## wurtzite-stannite Li2CdGeS4, at the r²SCAN equilibrium geometry
G₀W₀@HSE06 results
theoretical least direct gap: 4.30 eV
experiment: band gap 3.05 eV (powder, diffuse reflectance)

## triclinic C14H20MnN2O14 (space group P-1)
r²SCAN+U+rVV10 results
volume: 9 Å³ per atom

## MnCoNi3 (space group Cm)
DFT-LDA results
remark: doubtful: it includes the strain energy of another functional's geometry
energy of mixing from MnNi4 and MnCo4 in the I4/m structure: 31.07 meV/atom

## Lu4Zr3O12 (space group P1)
r²SCAN results
nearest neighbours (Zr–O): 2.06 Å
nearest neighbours (Lu–O): 2.16 Å

## cubic cobalt rhodium selenide Co8RhSe8 (space group Fm-3m)
r²SCAN results
states at the Fermi level: 0.45 per eV per atom

## Cs18Ti4O17 (space group P-1), interstitial O
MS2 results
remark: in a cell of 39 atoms
binding energy of one added O atom: 1.28 eV
volume that one added O atom takes up: 11.9 Å³

## Ca3SiO (space group Pm-3m), (210) surface, ending in half a plane of CaSi over Ca2O, from the bulk band edges
HSE results
surface electron affinity: 2.4 eV

## orthorhombic strontium copper zirconium selenide Sr2CuZrSe5 (space group Cmc21)
r²SCAN+rVV10 results
nearest neighbours (Cu–Se): 2.36 Å
nearest neighbours (Zr–Se): 2.68 Å
nearest neighbours (Sr–Se): 3.04 Å

## orthorhombic cesium palladium antimonide Cs2PdSb2 (space group Cmcm)
r²SCAN+rVV10 results
distance to the next valence band: 0.00 eV

## KxNa1−xTaO3 (x = 0.5)–KTaO3 heterointerface, pseudomorphic on K0.5Na0.5TaO3(001)
a dielectric-dependent hybrid + SOC results
hole barrier from the first layer into the second: 0.005 eV
theoretical first layer's gap: 3.946 eV
theoretical second layer's gap: 3.824 eV

## CaMgPH (space group R-3m), +2% biaxial strain in the (11-20) plane, other dimensions held
GGA-PBEsol results
remark: without LO-TO splitting
top optical phonon: 1104 cm⁻¹

## Ba2SrF6 (space group Immm), holes
HSE06 + SOC results
remark: The holes are so heavy that they may hop rather than move in bands, which the calculation assumes
highest power factor over relaxation time (300 K): 12 ×10¹⁰ W/(m K² s)
highest power factor over relaxation time (600 K): 10 ×10¹⁰ W/(m K² s)
highest power factor over relaxation time (900 K): 9.8 ×10¹⁰ W/(m K² s)

## rhombohedral lanthanum copper silicide LaCu2Si (space group R-3m)
r²SCAN results
interband ε2 (0.5 eV): 47
interband ε2 (0.75 eV): 40
interband ε2 (1 eV): 27
interband ε2 (1.25 eV): 16
interband ε2 (1.5 eV): 15
interband ε2 (2 eV): 15

## cubic magnesium rhodium sulfide MgRh2S4 (space group Fd-3m)
DFT-LDA results
hole mass (harmonic mean over directions): 1.484 m_e

## K8SnSb4 (space group Fd-3m)
r²SCAN+rVV10 results
elastic constant (C11): 23.8 GPa
elastic constant (C12): 11.4 GPa
elastic constant (C44): 10.5 GPa

## monoclinic Ge2SeTe (space group P21/m), [100]–[010] shear strain: +1.12%
HSE06@PBE results
remark: doubtful: the k-points may have missed a band edge, or a crossing of bands
theoretical band gap: 0.5 eV

## Rb2Sn2AsBi (space group P3m1)
r²SCAN results
median energy of the optical transitions: 2.775 eV

## orthorhombic intermetallic Hf2Co7 (space group Fmmm)
r²SCAN results
energy of formation: -0.2 eV per atom

## rhombohedral Pt3Se4Te2 (space group R3), Br_Te center (site 2 of 2), on 1 of 8 sublattice sites
r²SCAN results
density of states within about 0.4 eV of the Fermi level: 0.319 states/eV per atom

## rhombohedral cadmium cobalt chloride Cd3CoCl8 (space group R-3m)
r²SCAN+U+rVV10 results
mean spins with what they induce (Co): 3 μB

## cadmoindite (CdIn2S4)
HSE results
energy of formation: -0.7 eV per atom

## trigonal intermetallic Ru2RhAl3(10-10) (space group P-3m1), 14.6 Å thick
GGA-PBEsol results
density of states within about 0.2 eV of the Fermi level: 0.691 states/eV per atom

## trigonal intermetallic NiRh2Zn3 (space group P-3m1)
r²SCAN+rVV10 results
density: 10.10 g/cm³
energy above competing phases: 0 meV/atom
cohesive energy: 3.99 eV/atom
states at Fermi level: 0.40 per eV per atom

## tetragonal tantalum niobium carbide Ta4NbC4 (space group I4/m)
r²SCAN results
shear modulus: 180 GPa
Young's modulus: 446 GPa
Poisson ratio: 0.24
density: 13.1 g/cm³
hydrostatic bulk modulus: 282 GPa
universal anisotropy index: 0.25